Simulation summary

1. Ti2VW3 [#123]: DFT (PBEsol) (remark: without LO-TO splitting) ω_max(Γ) 274 cm^-1
2. RhSn2 [#225], (001) in-plane biaxial strain of +1%: DFT (PBEsol) (remark: without LO-TO splitting) ω_max(Γ) 160 cm^-1
3. F6FeMg [#148], (0001) in-plane biaxial strain of +0.8%: DFT (PBEsol) (remark: without LO-TO splitting) ω_max(Γ) 614 cm^-1
4. chalcopyrite AlCuSe2, +2% biaxial strain in (100), no Poisson relaxation: r2SCAN meta-GGA (remark: without LO-TO splitting) ω_max(Γ) 352 cm^-1
5. TeCl3 [Cm]: HSE06+D3 (remark: without LO-TO splitting) ω_max(Γ) 341 cm^-1
6. Mg2S4SeZn3 [#119]: MACE-MPA-0+D3(BJ) (machine-learned potential) (remark: without LO-TO splitting) ω_max(Γ) 371 cm^-1
7. AgBrCl3RbTl2 [#6], in the unit cell of RbKTl2BrCl3: r2SCAN meta-GGA (remark: without LO-TO splitting) ω_max(Γ) 206 cm^-1
8. CaCuO2 [#123], under uniaxial strain of -1.5% in the [110] direction: DFT-LDA (remark: without LO-TO splitting) ω_max(Γ) 654 cm^-1 [experiment: CaCuO2 (infinite-layer, P4/mmm): highest zone-centre phonon = 573 cm⁻¹ (film, 300 K, infrared reflectivity)]
9. Al2NbPt [#123], under uniaxial strain of -1.5% in the [001] direction: HISS (remark: without LO-TO splitting) ω_max(Γ) 352 cm^-1
10. LaAgOSe [P4/nmm]: DFT (PBEsol) (remark: without LO-TO splitting) ω_max(Γ) 428 cm^-1
11. NiW7 [#229]: PET-OMat-S (machine-learned potential) (remark: without LO-TO splitting) ω_max(Γ) 218 cm^-1
12. half-Heusler GdNiSb: r2SCAN meta-GGA (remark: without LO-TO splitting) ω_max(Γ) 165 cm^-1
13. Ba3O2P2S6 [#164]: r2SCAN+rVV10 (remark: has imaginary modes; without LO-TO splitting) ω_max(Γ) 1073 cm^-1
14. CuHfNiRh [#47]: HSE06 hybrid DFT (remark: without LO-TO splitting) ω_max(Γ) 239 cm^-1
15. O3SZn4 [#121], at p = 8 GPa: r2SCAN meta-GGA (remark: without LO-TO splitting) ω_max(Γ) 547 cm^-1
16. RbKNaTiOF5 [Imm2]: HSE06 hybrid DFT (remark: without LO-TO splitting) ω_max(Γ) 909 cm^-1
17. Cd2Hg3Se5 [#160], in the unit cell of Hg3Zn2Se5: DFT (PBEsol) (remark: without LO-TO splitting) ω_max(Γ) 214 cm^-1
18. PdPtRhTa [#119]: DFT (PBEsol) (remark: without LO-TO splitting) ω_max(Γ) 205 cm^-1
19. chalcopyrite CdGeP2 [#122]: HSE06 hybrid DFT (remark: without LO-TO splitting) ω_max(Γ) 393 cm^-1
20. alpha-Ti [P63/mmc], -0.5% uniaxial strain along [11-20]: r2SCAN meta-GGA (remark: without LO-TO splitting) ω_max(Γ) 169 cm^-1
21. HgSe3TeZn3 [#25]: PET-OMAD-S (machine-learned potential) (remark: without LO-TO splitting) ω_max(Γ) 215 cm^-1
22. Tl3IBr2 [Immm]: r2SCAN meta-GGA (remark: without LO-TO splitting) ω_max(Γ) 82 cm^-1
23. Cd4MgS2Se3 [#160], under uniaxial strain of -4.5% in the [0001] direction: DFT (PBEsol) (remark: without LO-TO splitting) ω_max(Γ) 314 cm^-1
24. As2N2Nb3Ta [#8]: PET-MAD-S 1.6 (machine-learned potential) (remark: without LO-TO splitting) ω_max(Γ) 494 cm^-1
25. GeKLi3O4 [#2]: r2SCAN meta-GGA (remark: without LO-TO splitting) ω_max(Γ) 774 cm^-1
26. MnZrF6 [R-3]: r2SCAN+U (remark: without LO-TO splitting) ω_max(Γ) 630 cm^-1
27. Cu3Au-type InPt3, under uniaxial strain of +3.6% in the [001] direction: DFT (PBEsol) (remark: without LO-TO splitting) ω_max(Γ) 185 cm^-1
28. Na2SrMgBi2 [Pmc21]: r2SCAN+rVV10 (remark: without LO-TO splitting) ω_max(Γ) 227 cm^-1
29. Cu4Ti3 [#139], uniaxial [001] strain of +1%, laterally clamped: DFT (PBEsol) (remark: without LO-TO splitting) ω_max(Γ) 316 cm^-1
30. CaSe2Sn [#166]: PET-OMat-S (machine-learned potential) (remark: without LO-TO splitting) ω_max(Γ) 194 cm^-1
31. AlB4N5 [#82]: r2SCAN meta-GGA (remark: without LO-TO splitting) ω_max(Γ) 1050 cm^-1
32. F6SrTh [#148]: SG4 (remark: without LO-TO splitting) ω_max(Γ) 558 cm^-1